Reported measurements

Q: What conventional cell volume has been measured for PtS2 (CdI2 type, P-3m1, Z = 1, single crystal)?
A: 54.79 Å³, or 18.26 Å³ per atom.

Task: give the experimental result for CuWO4 (P-1, Z = 2, diffraction).
Answer: conventional cell volume 132.2 Å³, or 11.02 Å³ per atom

Q: What conventional cell volume has been measured for Pt2Si (C22, P-62m, 9 atoms per cell)?
A: 132.8 Å³, or 14.76 Å³ per atom.

Task: give the experimental result for Fe2W2C (Fd-3m, 120 atoms per cell, diffraction).
Answer: conventional cell volume 1369 Å³, or 11.41 Å³ per atom

Q: What conventional cell volume has been measured for KMgSb (P4/nmm, 6 atoms per cell, diffraction)?
A: 189.9 Å³, or 31.65 Å³ per atom.

Q: What conventional cell volume has been measured for CoSn (CoSn type (B35), P6/mmm, Z = 3)?
A: 102.8 Å³, or 17.13 Å³ per atom.

Task: give the experimental result for Ho2In (P63/mmc, 6 atoms per cell, powder).
Answer: conventional cell volume 163.2 Å³, or 27.20 Å³ per atom

Q: What conventional cell volume has been measured for ZnP2H16C5Cl2O9 (P-1, Z = 2, 120 K, diffraction)?
A: 718.6 Å³, or 10.27 Å³ per atom.

Q: What conventional cell volume has been measured for NdN (NaCl type, Fm-3m, 8 atoms per cell, structure type probable)?
A: 135.8 Å³, or 16.97 Å³ per atom.

Q: What conventional cell volume has been measured for Cd2Re2O7 (Ca2Nb2O7 type, Fd-3m, Z = 8, 298 K)?
A: 1069 Å³, or 12.15 Å³ per atom.

Task: give the experimental result for As2PbO4 (P21/c, Z = 4, diffraction).
Answer: conventional cell volume 469.2 Å³, or 16.76 Å³ per atom

Q: What conventional cell volume has been measured for Ba3MgSb2O9 (P63/mmc, 30 atoms per cell, diffraction)?
A: 426.2 Å³, or 14.21 Å³ per atom.

Q: What conventional cell volume has been measured for Ni3S2 (R32, hexagonal axes, Z = 3)?
A: 203.8 Å³, or 13.58 Å³ per atom.

Task: give the experimental result for RhF3 (RhF3 type, R-3c, hexagonal axes, Z = 6).
Answer: conventional cell volume 278.7 Å³, or 11.61 Å³ per atom

Task: give the experimental result for Cu3Pt (ordered Cu3Au type, Pm-3m, Z = 1).
Answer: conventional cell volume 49.92 Å³, or 12.48 Å³ per atom

Q: What conventional cell volume has been measured for TeO2 (tetragonal, distorted rutile, P41212, Z = 4)?
A: 175.7 Å³, or 14.64 Å³ per atom.

Task: give the experimental result for Re (hexagonal, P63/mmc, 2 atoms per cell).
Answer: conventional cell volume 29.43 Å³, or 14.72 Å³ per atom

Q: What conventional cell volume has been measured for Na2CuC4O4N6H6 (P2/c, Z = 2, 150 K, diffraction)?
A: 510.6 Å³, or 11.10 Å³ per atom.

Task: give the experimental result for Rh4Pb5 (Fmmm, 72 atoms per cell, diffraction).
Answer: conventional cell volume 1490 Å³, or 20.69 Å³ per atom

Task: give the experimental result for Ho (hcp, P63/mmc, 2 atoms per cell).
Answer: conventional cell volume 62.23 Å³, or 31.11 Å³ per atom

Q: What conventional cell volume has been measured for Ba2MnTeO6 (cubic ordered perovskite, Fm-3m, 40 atoms per cell)?
A: 549.4 Å³, or 13.73 Å³ per atom.

Q: What conventional cell volume has been measured for HoGa (Cmcm, 8 atoms per cell)?
A: 186.8 Å³, or 23.35 Å³ per atom.

Task: give the experimental result for BaCoS2 (Cmme, Z = 4, 295 K, diffraction).
Answer: conventional cell volume 373.5 Å³, or 23.35 Å³ per atom

Task: give the experimental result for NH18Si2C6AsCl2 (P-1, 60 atoms per cell, 173 K, diffraction).
Answer: conventional cell volume 708.8 Å³, or 11.81 Å³ per atom